DFT results

La2(CN2)NI (space group Cmmm) / r2SCAN / calculated bandgap 1.89 eV
SnO₂ (tin(IV) oxide), diffusion of the Hf_Sn-V_Sn complex, rutile, charge state -4 / HSE06 (remark: r2SCAN's barrier changed by -0.36 eV from the smaller supercell to the larger, so it may not be converged in the cell's size; r2SCAN's value in the smaller cell, where this and the later corrections are taken, differs from the larger cell's by 0.36 eV; this method missed its lab check) / migration energy Em parallel to [0 0 1] 3.48 eV
roquesite (copper indium disulfide) / revPBE / volume 22.4 Å^3/atom; vs experimental value: volume 21.20 Å³/atom (diffraction)
Zn2SeTe (space group Cm), (010) surface, 8.3 Å film / LDA / surface ionization potential (IP) 5.53 eV
YScFe₄B₄ (space group P4/mmm, no. 123) / r²SCAN with spin–orbit coupling / local orbital moment on Y for spin quantisation along the c axis 0.000 μB / local orbital moment on Fe for spin quantisation along the c axis 0.037 μB
Cs₂RbK₂CuSb₂ (space group R-3m, no. 166) / r²SCAN+rVV10 / formation energy relative to the convex hull 7 meV per atom / E_coh per atom 2.25 eV per atom / mass per unit volume 4.00 g/cm3 / DFT+SOC formation energy -0.511 eV per atom
beta-chromic arsenate / r²SCAN+U / volume 11.2 Å^3/atom
SnSiSe4 (space group I-42m) / r²SCAN+rVV10 / bulk elastic modulus 27 GPa
ordered Bi₂Te₀.₅S₂.₅ (space group C2/m, no. 12) / r²SCAN+rVV10 / C11 72.6 GPa / C12 16.8 GPa / C13 15.1 GPa / C22 88.2 GPa / C23 31.6 GPa / C33 40.4 GPa
Sr₆TeSe₅ (space group C2/m, no. 12) / r²SCAN and r²SCAN+rVV10 / static dielectric constant 10.4
PbPuBr₆ (space group C2/m, no. 12) / r²SCAN+rVV10 / total magnetic moment per atom 0.50 μB/atom
Sr2Ir2In (space group C2/c) / r2SCAN (remark: metallic, and in good metals electrons carry most of the heat) / K/G 2.23 / longitudinal speed of sound 3.56 km s⁻¹ / speed of sound (transverse waves) 1.89 km s⁻¹ / average acoustic velocity 2.11 km s⁻¹ / characteristic Debye temperature Θ 215 K / minimum phonon thermal conductivity 0.48 W m⁻¹ K⁻¹
EuGe2I6 (space group C2/m) / r²SCAN+rVV10 / effective mass of holes within the layers 8.8 mₑ / density-of-states mass md* for holes 8.5 mₑ / effective density of states for holes at T = 300 K 6.2e+20 per cm³ / VB1–VB2 splitting in the spin channel of the VBM 0.00 eV / absolute energy difference between the majority- and minority-spin VBMs 2.09 eV
La₈Rh₅Pd (space group I-4, no. 82) / r2SCAN / volume 26.3 Å^3/atom
Mg2Cu3Ge (space group R-3m) / r2SCAN / density of states at the Fermi level 0.25 per eV per atom
YCoSi (space group P4/nmm, no. 129) / PBEsol / lowest zone-centre optic mode frequency (negative when imaginary) 137.4 cm^-1